First-principles data

formula & space group & functional & result & expt. \\
\hline
ludlamite Fe$_{3}$H$_{8}$O$_{12}$P$_{2}$ & - & CHGNet 0.3.0 (machine-learned potential) & V/N 9.3 Å3/atom & volume = 8.92 Å³/atom (4 K, diffraction) \\
cubic CeRh$_{3}$ & Pm$\bar{3}$m, No. 221 & r²SCAN & electric field gradient (EFG) V$_{zz}$ at cerium nuclei 0.00 ×10²¹ V/m²; electric field gradient (EFG) V$_{zz}$ at rhodium nuclei -9.34 ×10²¹ V/m²; EFG asymmetry parameter η at the Rh site 0.00 & - \\